DFT results

compound; space group; case; method; remark; maximum zone-center phonon frequency (no LO-TO splitting) [cm⁻¹]; experiment
C15 CaNi2; Fd-3m; -; DFT (PBEsol); without LO-TO splitting; 247; -
3C-silicon carbide; F-43m; at a pressure of 3 GPa; DFT (PBEsol); without LO-TO splitting; 798; SiC (3C (zinc blende), F-43m) at ambient pressure: highest zone-centre phonon 797.5 cm⁻¹ (292 K, FTIR reflectance)
CoCuAl2; Fm-3m; -; DFT (PBEsol); without LO-TO splitting; 331; -
CsAu3Te2; P-3m1; -; DFT (PBEsol); without LO-TO splitting; 202; -
purple plague (AuAl2); Fm-3m; biaxial ε_∥ = -0.8%, (110) plane; DFT (PBEsol); without LO-TO splitting; 274; -
RbCu2VS4; Ama2; -; r2SCAN+rVV10; without LO-TO splitting; 488; -
AgBiO2; R-3m; -; DFT (PBEsol); without LO-TO splitting; 359; -
potassium metatitanate; Pna21; -; r2SCAN+rVV10; without LO-TO splitting; 844; -
KLiTe; P4/nmm; at 2 GPa; DFT (PBEsol); without LO-TO splitting; 357; -
Co3PdNi2; P3m1; -; MACE-MPA-0 (machine-learned potential); without LO-TO splitting; 257; -
Cs2HgO2; I4/mmm; -; DFT (PBEsol); without LO-TO splitting; 609; -
BeZnS2; P-4m2; -; PET-OMAD-S (machine-learned potential); without LO-TO splitting; 570; -
CdHgSe2; P3m1; -; DFT (PBEsol); without LO-TO splitting; 181; -
lithium magnesium nitride; P4/nmm; -; DFT (r2SCAN); without LO-TO splitting; 610; -
gallium antimonide-I; -; +1.5% biaxial strain in (110), no Poisson relaxation; PET-OMat-S+D3(BJ) (machine-learned potential); without LO-TO splitting; 215; unstrained GaSb (zinc blende, F-43m): highest zone-centre phonon 225.6 cm⁻¹ (Raman scattering)
D022 TiAl3; I4/mmm; +1.6% uniaxial strain along [001]; EAM (force field); "doubtful: it relaxed to a cell whose proportions differ from the given one's by over 8%; without LO-TO splitting"; 376; -
NaP3; R-3m; -; DFT (PBEsol); without LO-TO splitting; 744; -
2H-molybdenum disulfide; P63/mmc; -; r2SCAN+rVV10; without LO-TO splitting; 475; highest zone-centre phonon 470 cm⁻¹ (300 K, infrared reflectivity)
WCu2Pt; P4/mmm; -; DFT (r2SCAN); without LO-TO splitting; 198; -
RbScS2; R-3m; -; DFT (PBEsol); without LO-TO splitting; 326; -
hcp rhenium; -; at a pressure of 8 GPa; PET-OMAD-S (machine-learned potential); without LO-TO splitting; 162; -
LiTlCdO3; Imm2; -; DFT (r2SCAN); without LO-TO splitting; 451; -
osbornite (titanium nitride); -; -; PBE+rVV10L; without LO-TO splitting; 517; -
Li2GeO3; Pna21; -; DFT (r2SCAN); without LO-TO splitting; 848; -
TiTaGe2; P4/mmm; -; DFT (PBEsol); without LO-TO splitting; 257; -
ZrSiC2; R3m; -; DFT (PBEsol); without LO-TO splitting; 891; -
NiAs-type TiAs; P63/mmc; -; PET-OMAD-S (machine-learned potential); without LO-TO splitting; 280; -
cubic BAs; F-43m; at 9 GPa; DFT (PBE); without LO-TO splitting; 721; BAs (zinc blende, F-43m) at ambient pressure: highest zone-centre phonon 698 cm⁻¹ (single crystal, 294 K, Raman spectroscopy)
BaMg2Sb2; P-3m1; -; DFT (PBEsol); without LO-TO splitting; 237; -
K2Th2P3F; P-6m2; -; DFT (r2SCAN); without LO-TO splitting; 294; -
GaB2As2Sb; I-4m2; -; DFT (PBEsol); without LO-TO splitting; 619; -
rock-salt scandium nitride; -; biaxial ε_∥ = +2.25%, (001) plane; WC; without LO-TO splitting; 352; ScN (Fm-3m): highest zone-centre phonon 340.7 cm⁻¹ (film, spectroscopic ellipsometry)